{"formula": "2H-CuScO2", "xc": "GGA-PBEsol", "density [g/cm³]": 4.626, "mean distance to the nearest neighbour [Å]": 1.890, "lattice constant a [Å]": 3.208, "lattice constant c [Å]": 11.32, "mean distance from the Sc site to its 6 nearest neighbours [Å]": 2.111, "experiment": "a = 3.216, c = 11.409 Å (11 K, diffraction)"}
{"formula": "cubic InI", "sg": "Pm-3m", "case": "ISPIN = 1", "xc": "r²SCAN+rVV10", "density [g/cm³]": 5.57, "cohesive energy [eV/atom]": 2.51, "experiment": "InI (Cmcm): density = 5310 kg/m³, cohesive energy = 2.35 eV per atom"}
{"formula": "trigonal BaZr2S3", "sg": "P-3m1", "xc": "r²SCAN+rVV10", "density [g/cm³]": 5.41, "energy above competing phases [meV/atom]": 235, "cohesive energy [eV/atom]": 5.76, "states at Fermi level [per eV per atom]": 0.50}
{"formula": "cubic ThPb", "sg": "Fm-3m", "xc": "GGA-PBE", "density [g/cm³]": 10.68, "energy above competing phases [meV/atom]": 79, "cohesive energy [eV/atom]": 4.88, "states at Fermi level [per eV per atom]": 0.35, "experiment": "ThPb (tetragonal, related to α-ThSi2, I41/amd): density = 12.51 g/cm³ (X-ray density, X-ray powder diffraction)"}
{"formula": "marcasite-type MnSb2", "sg": "Pnnm", "xc": "r²SCAN+rVV10", "density [g/cm³]": 6.98, "energy above competing phases [meV/atom]": 29, "cohesive energy [eV/atom]": 3.15, "states at Fermi level [per eV per atom]": 0.34}
{"formula": "tetragonal NaLi2Mg2H7", "sg": "I4/mmm", "xc": "r²SCAN", "density [g/cm³]": 1.25, "cohesive energy [eV/atom]": 2.32}
{"formula": "monoclinic AgScB4S8", "sg": "C2", "xc": "r²SCAN", "density [g/cm³]": 3.20, "cohesive energy [eV/atom]": 4.61}
{"formula": "orthorhombic PtCuZn", "sg": "Cmmm", "xc": "r²SCAN", "density [g/cm³]": 13.41, "energy above competing phases [meV/atom]": 37, "cohesive energy [eV/atom]": 4.08, "states at Fermi level [per eV per atom]": 0.24}
{"formula": "hexagonal ZrBeC", "sg": "P-6m2", "xc": "GGA-PBEsol", "density [g/cm³]": 6.10, "states at Fermi level [per eV per atom]": 0.06}
{"formula": "orthorhombic ordered Zn2NI0.5Br0.5", "sg": "Pmc2_1", "xc": "GGA-PBE", "density [g/cm³]": 5.26, "cohesive energy [eV/atom]": 2.50}
{"formula": "ZrMoI2Cl5", "sg": "Pc", "xc": "r²SCAN+U", "density [g/cm³]": 3.20}
{"formula": "elpasolite Cs2NaYBr6", "sg": "Fm-3m", "xc": "r²SCAN+rVV10", "density [g/cm³]": 4.04, "energy above competing phases [meV/atom]": -11, "cohesive energy [eV/atom]": 3.70, "experiment": "Cs2NaYBr6 (Fm-3m): density = 3.9 g/cm³ (Ce-doped)"}
{"formula": "tetragonal K2Ag(CN)2", "sg": "I4/mmm", "xc": "r²SCAN", "density [g/cm³]": 2.34, "energy above competing phases [meV/atom]": 285, "cohesive energy [eV/atom]": 4.34, "states at Fermi level [per eV per atom]": 0.05}
{"formula": "triclinic PdSeS", "sg": "P-1", "xc": "vdW-DF3-opt2", "density [g/cm³]": 5.94, "energy above competing phases [meV/atom]": 38}
{"formula": "NiRhBi2", "sg": "P-3m1", "xc": "r²SCAN", "density [g/cm³]": 11.93, "energy above competing phases [meV/atom]": 83, "cohesive energy [eV/atom]": 3.75, "states at Fermi level [per eV per atom]": 0.58}
{"formula": "orthorhombic Ba4Rh5Zn3", "sg": "Amm2", "xc": "r²SCAN", "density [g/cm³]": 8.19, "energy above competing phases [meV/atom]": 110, "cohesive energy [eV/atom]": 3.56, "states at Fermi level [per eV per atom]": 0.41}
{"formula": "rhombohedral MnCr2O7", "sg": "R-3", "xc": "r²SCAN+U", "density [g/cm³]": 2.71}
{"formula": "orthorhombic Tb2Ni2Al", "sg": "Immm", "xc": "r²SCAN", "density [g/cm³]": 8.25, "energy above competing phases [meV/atom]": -9, "states at Fermi level [per eV per atom]": 0.57}
{"formula": "triclinic Li11Co6O16(O2)", "sg": "P1", "xc": "r²SCAN+U", "density [g/cm³]": 4.17, "energy above competing phases [meV/atom]": 93}
{"formula": "trigonal GaIn2P3", "sg": "P3m1", "xc": "GGA-PBEsol", "density [g/cm³]": 4.599, "mean distance to the nearest neighbour [Å]": 2.447, "lattice constant a [Å]": 4.053, "lattice constant c [Å]": 9.955, "mean distance from the In site to its 4 nearest neighbours [Å]": 2.518}
{"formula": "KCuO2", "sg": "C2/m", "xc": "GGA-PBEsol", "density [g/cm³]": 3.837, "mean distance to the nearest neighbour [Å]": 2.044, "lattice constant a [Å]": 7.462, "lattice constant b [Å]": 2.790, "lattice constant c [Å]": 6.629, "β of the conventional cell [°]": 122.4}
{"formula": "tetragonal K2BaSbH", "sg": "P4/mmm", "xc": "r²SCAN+rVV10", "density [g/cm³]": 3.67, "cohesive energy [eV/atom]": 2.57}
{"formula": "tetragonal HgInBSe4", "sg": "I-4", "xc": "r²SCAN", "density [g/cm³]": 5.89, "energy above competing phases [meV/atom]": 34, "cohesive energy [eV/atom]": 3.11}
{"formula": "trigonal Th2N2S", "sg": "P-3m1", "xc": "r²SCAN", "density [g/cm³]": 8.95, "energy above competing phases [meV/atom]": -292, "experiment": "density = 9.04 g/cm³ (Ce2O2S type, X-ray density, X-ray diffraction)"}